Al (Fm-3m): calculated and measured properties

Cohesive energy: calculated: r²SCAN 3.59 eV/atom; GGA-PBE 3.43 eV/atom; r2SCAN+rVV10 3.74 eV/atom | measured: 3.34 eV per atom (at 0 K); 3.39 eV per atom (sublimation energy); 3.36 eV per atom (sublimation energy)
Melting point: calculated: r²SCAN 1086 K; GGA-PBEsol 997.9 K | measured: 933.5 K (99.999% purity); 933 K (CRC Handbook value); 933.4 K (fcc)
Poisson's ratio: calculated: r²SCAN 0.294; PBE0 0.323; OFR2 0.303; LDA 0.321; SevenNet-0 (machine-learned potential) 0.374; vdW-DF-cx 0.327; PBE+D3 0.31; revPBE 0.33; r2SCAN+D3(BJ) 0.283; GGA-PBE 0.321; PET-OMat-S (machine-learned potential) 0.342; r2SCAN+D3 0.291; HSE 0.371; GGA-PBEsol 0.317 | measured: 0.33 (cast); 0.34 (bulk); 0.345 (fcc); 0.35 (refined aluminium)